{"compound": "D019 YAl3", "space_group": "P6_3/mmc", "method": "DFT-r2SCAN", "density [g/cm^3]": 3.59, "decomposition energy ΔE_d (compound minus competing phases) [meV atom⁻¹]": -27, "crystal binding energy relative to isolated atoms [eV per atom]": 4.19, "DOS at the Fermi level [per eV per atom]": 0.34, "measured": "YAl3 (hexagonal, high-temperature): density = 3.6 g/cm³"}
{"compound": "hexagonal zirconium sulfide ZrS2", "space_group": "P6_3mc", "method": "HSE06+D3", "remark": "without LO-TO splitting", "highest-frequency Γ mode without LO–TO splitting [cm^-1]": 362, "measured": "ZrS2 (1T trigonal, P-3m1): highest zone-centre phonon = 334 cm⁻¹ (300 K, micro-Raman spectroscopy)"}
{"compound": "trigonal sodium ruthenium oxide Na3RuO5", "space_group": "P3_121", "method": "DFT-HSE06", "calculated E_g (direct) [eV]": 2.08}
{"compound": "hexagonal barium copper oxide BaCuO2", "space_group": "P6/mmm", "system": "double counting: following, kelvin: 600", "method": "r²SCAN+DMFT at 600 K", "proportion of states on the magnetic ions at the poorer edge of the DMFT band gap, defined as 0 if the gap is absent or set by a broad band [%]": 0.00}
{"compound": "monoclinic Tl2GeCl2F4", "space_group": "C2/m", "method": "DFT-r2SCAN", "E_g (r2SCAN, no SOC) [eV]": 3.98}
{"compound": "tetragonal actinium iron chromium oxide Ac2FeCrO6", "space_group": "P4/mmm", "method": "r²SCAN+U", "Fe 3d PDOS per atom integrated over occupied states": 5.6, "occupied Fe 3d band center relative to the valence band maximum [eV]": -6.07, "Cr 3d PDOS per atom integrated over occupied states": 4.1, "occupied Cr 3d band center relative to the valence band maximum [eV]": -2.23, "Ac 6d PDOS per atom integrated over occupied states": 1.1, "occupied Ac 6d band center relative to the valence band maximum [eV]": -3.57}
{"compound": "Ti4Nb2Mo", "space_group": "P-1", "method": "DFT-r2SCAN", "remark": "metallic, and in good metals electrons carry most of the heat", "K/G": 3.48, "speed of longitudinal sound waves [km s⁻¹]": 5.44, "transverse sound velocity [km s⁻¹]": 2.48, "mean sound velocity v_m [km s⁻¹]": 2.79, "Debye temperature [K]": 323, "κ_min [W/m·K]": 0.87}
{"compound": "rhombohedral calcium tin arsenide CaSn2As2", "space_group": "R-3m", "method": "r²SCAN+rVV10", "intensity reflection coefficient at 450 nm [%]": 54, "intensity reflection coefficient at 550 nm [%]": 46, "intensity reflection coefficient at 633 nm [%]": 45, "intensity reflection coefficient at 650 nm [%]": 45}
{"compound": "rhombohedral CB4Cl6O", "space_group": "R3m", "system": "under 1 GPa", "method": "HSE06+BSE", "binding energy of the first direct exciton [eV]": 2.157, "energy of the first bright exciton [eV]": 3.405, "refractive index at 589 nm including excitonic effects": 1.889}
{"compound": "rhombohedral potassium sodium cerium sulfide K3NaCe3S8", "space_group": "R-3m", "method": "r²SCAN+rVV10 shifted to the HSE06 gap", "static refractive index n(0)": 2.32, "high-frequency relative permittivity": 5.38, "n(589 nm)": 2.85, "long-wavelength birefringence": 0.272, "birefringence (λ = 589 nm)": 0.668, "threshold energy for direct absorption of 1 per micrometer [eV]": 2.06}
{"compound": "monoclinic Cs2RuI2F4", "space_group": "C2/m", "method": "r²SCAN+rVV10", "electron effective mass at 19° from the normal to the ab plane [m_0]": 4.8, "b-axis electron effective mass [m_0]": 12, "electron effective mass at 19° from the a axis [m_0]": 25}
{"compound": "monoclinic In(NH3)(NH2)F2", "space_group": "P2_1/c", "system": "n-type carriers", "method": "r²SCAN + spin-orbit coupling", "thermopower S with 1e+18 carriers/cm³ at 300 K [uV/K]": -390, "thermopower S with 1e+19 carriers/cm³ at 300 K [uV/K]": -200, "thermopower S with 1e+20 carriers/cm³ at 300 K [uV/K]": -62}
{"compound": "Ta6MnFe5", "space_group": "Immm", "method": "DFT-r2SCAN", "magnitude of m_s(Ta) with SOC [Bohr magnetons]": 0.25, "magnitude of m_s(Fe) with SOC [Bohr magnetons]": 1.57, "net μ_spin (SOC) [μB per formula unit]": 5.02}
{"compound": "Li3PaU2S6", "space_group": "C2/m", "method": "DFT-r2SCAN", "shortest Li–S bond length [Å]": 2.69, "shortest Pa–S bond length [Å]": 2.75, "shortest U–S bond length [Å]": 2.79}
{"compound": "YbCr2Si2", "space_group": "I4/mmm", "system": "(100) surface, 7.4 Å film", "method": "DFT-r2SCAN", "remark": "4f moments left out", "net spin moment [μB/atom]": 1.36}
{"compound": "rhombohedral Ba6V4SeS15", "space_group": "R3m", "method": "DFT-HSE06", "calculated energy gap [eV]": 2.13}